First-principles data

Q: What does DFT-r2SCAN give for FeRh4Ga3 (space group P4/mmm)?
A: The bulk modulus is 216 GPa.

Q: What does r2SCAN+rVV10 give for InScSr2Te5 (space group Cmc21)?
A: The bulk modulus is 36 GPa.

Task: estimate the DFT-r2SCAN result for MoV3N4 (space group Fmm2).
Answer: bulk modulus 361 GPa

Q: What does r2SCAN+rVV10 give for Cu3KGe4Si3S12 (space group P-43n)?
A: The bulk modulus is 41 GPa.

Task: estimate the DFT-r2SCAN result for TaDyN2 (space group P63/mmc).
Answer: bulk modulus 266 GPa

Task: estimate the DFT-r2SCAN result for Fe4Sb (space group I4/mmm).
Answer: bulk modulus 133 GPa

Q: What does r2SCAN+rVV10 give for Co2K4Fr2O5 (space group P42/mnm)?
A: The bulk modulus is 42 GPa.

Task: estimate the r2SCAN+rVV10 result for AlHgCuTe3 (space group C222).
Answer: bulk modulus 53 GPa

Q: What does DFT-r2SCAN give for hexagonal C40 titanium disilicide?
A: The bulk modulus is 151 GPa.
As measured, TiSi2 (Fddd) has a bulk modulus of 148.9 GPa (single crystal, Hill average of Nakamura's measured elastic constants).

Task: estimate the r2SCAN+U result for WCuBa2O6 (space group Cmc21).
Answer: bulk modulus 101 GPa

Q: What does DFT-r2SCAN give for Y4Mg3Ni2 (space group P2/m)?
A: The bulk modulus is 50 GPa.

Task: estimate the r2SCAN+rVV10 result for HgFr2Cl4 (space group I4/mmm).
Answer: bulk modulus 21 GPa

Q: What does DFT-PBEsol give for Ag2LaSrSb2 (space group P-3m1)?
A: The bulk modulus is 57 GPa.

Q: What does r2SCAN+rVV10 give for Ag8LaTe6 (space group R-3)?
A: The bulk modulus is 33 GPa.

Task: estimate the DFT-r2SCAN result for Ga5ZnTi4 (space group P4/m).
Answer: bulk modulus 119 GPa

Task: estimate the r2SCAN+rVV10 result for MgGeTe2 (space group R-3m).
Answer: bulk modulus 53 GPa

Task: estimate the DFT-r2SCAN result for Mn2Ca2C2N (space group C2/m).
Answer: bulk modulus 106 GPa

Task: estimate the r2SCAN+U result for CoFe2V3P6O24 (space group P1).
Answer: bulk modulus 138 GPa

Q: What does SevenNet-l3i5 (machine-learned potential) give for Pb2MgS2Se (space group P-3m1)?
A: The bulk modulus is 57 GPa.

Q: What does DFT-r2SCAN give for Y4InGa3 (space group Pmm2)?
A: The bulk modulus is 69 GPa.

Task: estimate the DFT-PBEsol result for GaNaH (space group R-3m).
Answer: bulk modulus 31 GPa

Task: estimate the DFT-r2SCAN result for Ni2LaGe (space group R-3m).
Answer: bulk modulus 102 GPa

Task: estimate the DFT-r2SCAN result for Ba2Y3Si2O8F5 (space group Pba2).
Answer: bulk modulus 98 GPa

Task: estimate the DFT-r2SCAN result for Hf3Rh2CuAl3 (space group P-62m).
Answer: bulk modulus 160 GPa